Calculated properties

At the r²SCAN+rVV10 level, Sr6N3I2Cl (space group P-3m1, No. 164) shows a K0 of 51 GPa.
At the B3LYP level, manganese bismuth telluride (space group R-3m, No. 166) (remark: it relaxed far from the starting structure) shows a calculated bandgap of 1.6 eV. Experiment gives it a band gap of 0.17 eV (single crystal, 30 K, infrared interband onset).